Simulation summary

MnCo3 in Pmmn was studied in r²SCAN, where its cell volume per atom equals 11.6 Å^3/atom.

Within r²SCAN, Ti4RuCo4Ni in P4/mmm ((001) biaxial strain, ε = +1.5%) is found to have a cell volume per atom of 12.9 Å^3/atom.

Within r2SCAN+rVV10, LiTlNpSe3 in Cmcm is found to have a cell volume per atom of 26.4 Å^3/atom.

Within DFT-LDA, Nb3Rh in Pm-3n is found to have a cell volume per atom of 16.3 Å^3/atom. As measured, it has a volume of 16.73 Å³/atom (diffraction).

Within r²SCAN, V4B3N in Cmcm is found to have a cell volume per atom of 8.9 Å^3/atom.

TiPTe in Immm was studied in MS0, where its cell volume per atom equals 18.5 Å^3/atom.

TaZnGaSi in I-4m2 was studied in HISS, where its cell volume per atom equals 14.8 Å^3/atom.

Within r2SCAN+rVV10, beta-As2Te3 in R-3m is found to have a cell volume per atom of 28.3 Å^3/atom. Measurements on As2Te3 (C2/m) find a volume of 28.25 Å³/atom (diffraction).